Ti4ZnSnN2 [P-6m2]; r²SCAN; calculated band-gap energy: 0.0 eV
RhAuCuZn [#47]; PBEsol; calculated band-gap energy: 0.0 eV
PbMgHgF6 [#163]; HSE06; calculated band-gap energy: 4.4 eV
IrPdCuGa [#216], 10 GPa; HSE06; calculated band-gap energy: 0.0 eV
Sr2MgIn3 [#69]; r²SCAN; calculated band-gap energy: 0.0 eV
MgHgO2 [#15]; DD-RSH-CAM; calculated band-gap energy: 3.9 eV
La5Zn5Ga2 [C2/m]; r²SCAN; calculated band-gap energy: 0.0 eV
VCr [Fd-3m], (111) surface, 16.6 Å film; r2SCAN+rVV10; calculated band-gap energy: 0.0 eV
HfTaC2 [Fd-3m]; r²SCAN; calculated band-gap energy: 0.0 eV
potassium manganese(II) phosphate [#2]; HSE06; calculated band-gap energy: 4.8 eV
Ge2Si3 [#160]; HISS; calculated band-gap energy: 1.3 eV
C14H14O6 [#2]; HSE06; calculated band-gap energy: 2.5 eV
ZnInAlTe4 [#82]; GW (G0W0 from r2SCAN); calculated band-gap energy: 2.2 eV
Sc4CBiSb [Cmcm]; r²SCAN; calculated band-gap energy: 0.0 eV
NaCl-type gallium monotelluride, under uniaxial strain of -3% in the [111] direction; HSE06; calculated band-gap energy: 0.0 eV [expt.: unstrained GaTe (monoclinic, C2/m): band gap = 1.7 eV]
Tb2Al3Ge4 [#64]; PBEsol (remark: 4f levels left out); calculated band-gap energy: 0.0 eV
Ir4Co (110) [#87], thickness t = 8.4 Å; HSE12s; calculated band-gap energy: 0.0 eV
Ag2HgSiSe2S2 [#5]; HSE06; calculated band-gap energy: 1.4 eV
CeFe2BeB5 [Imm2]; HSE06; calculated band-gap energy: 0.0 eV
LiHgOCl [#51]; HSE06; calculated band-gap energy: 3.1 eV
Ba2Ag2Sn [#15]; r²SCAN; calculated band-gap energy: 0.0 eV
CuFe2P2N5 [Cmc21]; HSE06; calculated band-gap energy: 3.1 eV
MgSiN2 [P3m1]; HSEsol; calculated band-gap energy: 2.9 eV [expt.: MgSiN2 (wurtzite-type superstructure, orthorhombic, Pna21): band gap = 5.6 eV (powder, X-ray absorption and emission spectroscopy)]
CaLa2SnN [P4/mmm]; r2SCAN+rVV10; calculated band-gap energy: 0.0 eV